NaCuSe in P4/nmm by DFT (r2SCAN) -> D_calc 4.90 g/cc, energy relative to the most stable decomposition products 41 meV per atom, crystal binding energy relative to isolated atoms 3.22 eV atom⁻¹
TiVSiGe in Cmm2 by DFT (PBEsol) -> V/N 14.1 Å3/atom
Mo2CoNi in Pmmm by SevenNet-0 (machine-learned potential) -> V/N 13.2 Å3/atom
HgZnS2 in P6_3mc by PET-OMat-S (machine-learned potential) (remark: without LO-TO splitting) -> highest Γ-point phonon frequency 312 cm-1
MgGa2Te4 in I-4 by rev-vdW-DF2 -> D_calc 4.94 g/cc, energy relative to the most stable decomposition products -4 meV per atom
Cs3Sc2Cl9 in R-3c by DFT (r2SCAN) -> high-frequency dielectric constant ε_∞ 2.95
BaPb3Se4 in I4/mmm by hybrid DFT (HSE06) -> calculated minimum vertical gap between the valence and conduction bands 1.28 eV
KLiFe2O4 in P2_1 by DFT (r2SCAN) -> formation energy per atom -1.83 eV atom⁻¹
CaMg2Sb2 in P-3m1, at 1 GPa by DFT (PBEsol) -> calculated smallest valence-to-conduction band gap at the same k-point 1.380 eV
B2 MgAu in Pm-3m by optB88-vdW -> V/N 18.0 Å3/atom; vs experimental value: volume = 17.48 Å³/atom (diffraction)
NiPd in P-6m2, 3/3 SL by DFT (PBE) -> D_calc 10.26 g/cc, average nearest-neighbor distance ⟨d_NN⟩ 2.550 Å, cell parameter a 2.688 Å, c 12.81 Å, average distance from Ni to its 12 nearest neighbors 2.599 Å, average distance from Pd to its 12 nearest neighbors 2.731 Å
Ba2H2ICl in P4mm by r2SCAN, of the electrons alone, at long wavelengths -> birefringence δ 0.027, refractive index (RI) 1.920
ThIrSb in Pnma by r2SCAN with spin-orbit coupling -> signed inversion gap at the r2SCAN level (positive if normal, negative if inverted) -0.41 eV
Ca2MnZnSb2F2 in R3m by DFT (r2SCAN) -> splitting between the top two valence bands at the VBM 0.30 eV, minimum energy separation to the next conduction band for states near the CBM 0.02 eV, minimum VB1–VB2 splitting over states near the VBM 0.25 eV
Cs4TlIBr4 in C2/m by DFT (PBE) -> magnetic moment 0.00 Bohr magnetons per atom
MnTa2NbS8 in Pmm2 by r2SCAN+rVV10 -> D_calc 5.55 g/cc, energy relative to the most stable decomposition products 69 meV per atom, crystal binding energy relative to isolated atoms 5.35 eV atom⁻¹, DOS at E_F 0.42 per eV per atom
NbRuAs in Ima2 by DFT (r2SCAN) -> formation energy per atom -0.47 eV atom⁻¹
Ti3Nb3Sn2 in R32 by DFT (PBE) -> D_calc 7.43 g/cc, energy relative to the most stable decomposition products 0 meV per atom, crystal binding energy relative to isolated atoms 5.63 eV atom⁻¹, DOS at E_F 1.63 per eV per atom
AlIrAgCu in P3m1 by DFT (PBEsol) -> density of states within about 0.2 eV of the Fermi energy 0.399 states/eV per atom, Fermi velocity averaged over the Fermi surface 6.672 10⁵ m/s, Hill shear modulus 70.39 GPa, E_Hill 185.7 GPa, C11 284.6 GPa, C12 123.3 GPa
Sr2ScBiO6 in P4/mmm by hybrid DFT (HSE06) -> calculated smallest valence-to-conduction band gap at the same k-point 1.090 eV
Ba8PdTe5O24 in C2/m by DFT (r2SCAN) -> formation energy per atom -2.07 eV atom⁻¹
cubic BAs in F-43m, at 6 GPa by PBE+D3(BJ) -> average electron effective mass 0.29 mₑ
Th2Al2B9 in I4/mmm by DFT (r2SCAN) -> magnetic moment 0.00 Bohr magnetons per atom
CaEuAs2 in P-6m2 by DFT (r2SCAN) -> maximum magnetic moment on an individual atom 6.70 μB, net magnetization 0.72 T, abs(P(E_F)) 83 %, ferromagnetic stabilization energy relative to the lowest competing magnetic order 0.0 meV per magnetic atom
ScSe, thin (110)-oriented layer, approximately 12 Å thick, with S on the outermost Se sites by DFT (PBE) -> density of states within about 0.2 eV of the Fermi energy 0.586 states/eV per atom
CsRh2S2 in I4/mmm by DFT (r2SCAN) (remark: the magnetic order is undecided) -> maximum magnetic moment on an individual atom 0.53 μB, net magnetization 0.15 T, abs(P(E_F)) 38 %, ferromagnetic stabilization energy relative to the lowest competing magnetic order 2 meV per magnetic atom
BeMoO4 in F-43m by PET-OMat-S (machine-learned potential) -> Hill shear modulus 28.64 GPa, E_Hill 76.57 GPa, isotropic Poisson ratio (VRH) 0.337, aggregate compressional wave velocity V_P 7.054 km/s, polycrystalline shear wave velocity 3.500 km/s, elastic-constant Debye temperature T_D 430.9 K
NaLiCu2TiSe4 in P-42m by DFT (PBE) -> static dielectric constant κ 7.5
KCaIrH6 in F-43m by at 0 K, r2SCAN -> largest clamped electro-optic coefficient 6.96 pm/V, maximum clamped electro-optic figure of merit n³r 45.3 pm/V, maximum clamped n³r/ε (ε along the applied field) 4.83 pm/V
Ra2LuAsO6 in Fm-3m by DFT (r2SCAN) -> D_calc 9.46 g/cc, crystal binding energy relative to isolated atoms 5.44 eV atom⁻¹
TlCrO2 in P2_1/m by r2SCAN+rVV10 -> G 27 GPa, modulus of elasticity 66.2 GPa
Li3MoF5 in Cm by r2SCAN+U -> D_calc 3.41 g/cc, energy relative to the most stable decomposition products 226 meV per atom